Calculated properties

Compound & Symmetry & Case & observed & Method & Remark & Result \\
\hline
P-4m2 Si3Ge(110) [diamond structure (100)] on P42/ncm AuI(001) & - & - & - & r²SCAN+rVV10 with HSE06 band edges & - & valence band step from AuI to Si₃Ge 0.748 eV; conduction band step from AuI to Si₃Ge -0.529 eV \\
trigonal B2 F1 O4 Sb1 & P3₂ & - & - & DFT-r2SCAN & - & bulk-to-shear modulus ratio 1.44; longitudinal wave speed cL 5.82 km/s; transverse sound velocity 3.49 km/s; Debye sound velocity vD 3.86 km/s; θD 524 K; amorphous limit of the lattice thermal conductivity 1.5 W m⁻¹ K⁻¹ \\
amorphous Ti62Nb23La10Zr5 oxide & - & - & - & r²SCAN+rVV10 & a learned potential made the glass & clamped-ion relative permittivity 5.20; static dielectric constant 28.4 \\
monoclinic Au3 Ga3 Pd1 & C2/m & - & - & DFT-r2SCAN & - & ħω_p 4.12 eV; root mean square (RMS) electron velocity on the Fermi surface 6.97 ×10⁵ m/s; ρλ 21.9 ×10⁻¹⁶ Ω m²; minimum plasma frequency 3.81 eV; ħω_p (max) 4.60 eV; ρλ along the most favorable axis 18.6 ×10⁻¹⁶ Ω m² \\
FeBrO2 & P2/c & - & - & r²SCAN+U & - & distance between the nearest bromine and oxygen atoms 2.07 angstrom; distance between the nearest iron and oxygen atoms 2.08 angstrom \\
orthorhombic B3 Cr2 & Cmcm & - & volume = 8.10 Å³/atom (diffraction) & DFT-r2SCAN & - & mean atomic volume 8.1 A^3/atom \\
monoclinic Ag2 Cd1 Se4 Sn1 & Pm & - & - & r²SCAN+rVV10 & - & ħω_p 0.35 eV; root mean square (RMS) electron velocity on the Fermi surface 1.88 ×10⁵ m/s; ρλ 830 ×10⁻¹⁶ Ω m²; minimum plasma frequency 0.28 eV; ħω_p (max) 0.44 eV; ρλ along the most favorable axis 505 ×10⁻¹⁶ Ω m² \\
HgIn4P4S & R3m & Sn on In's site, site 3a at 0 0 0.4 & - & DD-RSH-CAM & - & (0/+1) donor level above the valence band 1.24 eV; (0/+1) donor level below the conduction band 0.00 eV \\
MnCoGe4 & I4/m & - & - & r²SCAN+SOC & - & anisotropy constant K -0.78 MJ/m³; E_MAE -0.22 meV per magnetic atom; spin-only saturation magnetization μ₀M_s 0.12 T \\
C11H17N3O3 & Pc & - & - & r²SCAN+rVV10 & - & rigidity modulus 6.4 GPa; tensile modulus 16.9 GPa; Poisson's ratio 0.31; mass density 1.47 g cm⁻³; bulk modulus −V(∂P/∂V) 14.0 GPa; Ranganathan–Ostoja-Starzewski anisotropy index 1.9 \\
orthorhombic Cd1 Sc1 Zr4 & Cmmm & - & - & PET-MAD-S 1.6 (machine-learned potential) & - & lowest q = 0 optical phonon frequency ν_opt (minus sign if imaginary) 98.22 1/cm \\
orthorhombic Ag2 Au2 Ba7 & Imm2 & - & - & DFT-r2SCAN & - & Ba 5p orbital occupancy per atom 6.0; occupied Ba 5p band centre relative to EF -14.48 eV; Ag 4d orbital occupancy per atom 9.9; occupied Ag 4d band centre relative to EF -4.90 eV; Au 5d orbital occupancy per atom 9.9; occupied Au 5d band centre relative to EF -4.50 eV \\
AgC5N6H3 & P21/c & +2.4% uniaxial strain along [001] & - & MS0 & - & calculated VBM–CBM gap 2.02 eV \\
monoclinic As2 O7 Rb2 Sr1 & C2/c & - & - & r²SCAN shifted to the HSE06 gap & - & n (λ = 589 nm, E at 3° to c) 1.64; refractive index nearly perpendicular to (100) at a wavelength of 589 nm 1.66; index of refraction along b at a wavelength of 589 nm 1.67 \\
triclinic Cs2 O2 Pb1 & P1̄ & (011) face & - & r²SCAN+rVV10 & - & surface semi-local DFT electron affinity (EA) 1.00 eV; depth of the valence band maximum below the vacuum level in semilocal DFT 3.10 eV \\
hexagonal Ni1 Sc1 Sn1 & P6̄2m & (101̄0) face, terminated by Sc over Ni & - & DFT-r2SCAN & - & work function 3.74 eV \\
Pd5ZnS & P4/mmm & - & - & DFT-r2SCAN & - & ħω_p,a 2.7 eV; plasma frequency ωp along c 3.2 eV \\
tetragonal La8 O8 Se1 Te3 & P4/mmm & - & - & DFT-r2SCAN & - & mean Bader effective charge QB of La 2.02 e; mean Bader effective charge QB of O -1.35 e; mean Bader effective charge QB of Te -1.32 e; mean Bader effective charge QB of Se -1.40 e \\
Cs2CuBr3 & C2/c & - & - & r²SCAN+rVV10 & - & distance between the nearest copper and bromine atoms 2.36 angstrom; distance between the nearest cesium and bromine atoms 3.56 angstrom \\
orthorhombic titanium oxide sulfate (TiO(SO₄)) & Pnma & holes in the valence band & - & HSE06+SOC & - & peak thermoelectric power factor per relaxation time at 300 K 18 ×10¹⁰ W/(m K² s); peak thermoelectric power factor per relaxation time at 600 K 28 ×10¹⁰ W/(m K² s); peak thermoelectric power factor per relaxation time at 900 K 33 ×10¹⁰ W/(m K² s) \\
trigonal Ba3 O9 Pt2 Sr1 & P3̄m1 & - & - & DFT-r2SCAN & - & average spin moment ms per Pt site including the moments it induces 1 μ_B \\
triclinic Mn4 O24 P7 & P1̄ & - & - & r²SCAN+U & - & pressure derivative of the band gap -8.1 meV/GPa; calculated dE_g/d ln V 0.57 eV; calculated derivative of the smallest direct gap with respect to ln V 0.63 eV; relative change in magnetic moment per unit volumetric strain, (dM/M)/(dV/V) 0.14; bulk modulus −V(∂P/∂V) 70.6 GPa \\
monoclinic Ag1 Ga1 Mg1 Te3 & Cm & - & - & r²SCAN+rVV10 and r²SCAN & - & square of the largest thickness-shear coupling factor k 0.5 %; largest effective e31 of a substrate-clamped film 0.11 C m⁻²; maximum energy harvesting figure of merit 0.1 GPa \\
trigonal Ga1 P1 S1 Si1 & P3m1 & - & - & r²SCAN+rVV10 and r²SCAN & - & stiffness coefficient c11 152 GPa; stiffness coefficient c12 33.0 GPa; stiffness coefficient c13 11.5 GPa; stiffness coefficient c33 28.1 GPa; stiffness coefficient c44 8.3 GPa; stiffness coefficient c14 -4.8 GPa \\